Pt4CuGa [C2/m] was studied in r²SCAN, where its density of states at the Fermi level equals 0.44 per eV per atom.
the monoclinic Sr2SnS3 (001) surface [C2/c] (4.0 Å thick layer) was studied in HSE, where its surface electron affinity (EA) equals 2.57 eV.
Within r2SCAN+rVV10, monolayer GaTe in contact with ZrTe2 is found to have an unrelaxed work of separation W_sep of 0.256 J/m^2, an interface distance d of 3.53 Å, a work function Φ of the contact of 5.04 eV and a vacuum level shift on adding the 2D layer of -0.167 eV.
Within r2SCAN+rVV10, orthorhombic SrLa2Se3 [Immm] is found to have a Sr 4d partial density of states at the Fermi level per eV per Sr atom of 0.27, a La 5d partial density of states at the Fermi level per eV per La atom of 0.87, a La 4f partial density of states at the Fermi level per eV per La atom of 0.18 and a Se 4p partial density of states at the Fermi level per eV per Se atom of 0.056.
The point defect Ba_K in scheelite-type KTcO4 (growth conditions giving the lowest defect formation energy) was studied in r2SCAN with HSE06 band edges (remark: further charges may be stable; Its formation energy is below zero at every Fermi level, so either the crystal takes up this defect in bulk, or a competing phase that would limit it isn't listed), where its formation energy at the VBM for charge state +1 equals -3.80 eV.
γ-CoV2O6 [P-1] was studied in r2SCAN+U, where its magnetic polarization J equals 0.35 T. Experimentally, CoV2O6 (P-1) has a saturation moment per atom of 0.3222 μB (powder, in a saturating field, 2 K, magnetisation isotherm).
tetragonal Ti2Ni2In [P4/mbm] was studied in r²SCAN, where its formation energy equals -0.44 eV per atom.
Y3Au4Zn2 [Amm2] was studied in r²SCAN, where its total DOS at the Fermi energy calculated with SOC equals 0.58 per eV per atom.
Tl2Zn3RhF12 [C2/m] was studied in r²SCAN, where its zz component of the Tl electric-field-gradient tensor in its principal axis system equals 8.92 ×10²¹ V/m², its ηQ(Tl) equals 0.04, its zz component of the Rh electric-field-gradient tensor in its principal axis system equals -25.5 ×10²¹ V/m² and its ηQ(Rh) equals 0.18.
Within r2SCAN+rVV10, 1L-SnS2/1L-BiOBr is found to have a binding energy Eb of 11.6 meV/Å^2, an interlayer separation of 3.41 Å and a dipole-induced potential step at the interface of 0.0427 eV.
The point defect v_Si in tetragonal BeAl2SiN4 [I-42m] (growth conditions giving the lowest defect formation energy) was studied in r2SCAN with HSE06 band edges, where its formation energy at the VBM for charge state -3 equals 17.75 eV and its formation energy at the VBM for charge state -4 equals 22.33 eV.
Within r²SCAN, the point defect v_Ti (q = 0) in orthorhombic TiCoP [Pnma] (Ti-rich limit) is found to have an E_form of 3.47 eV.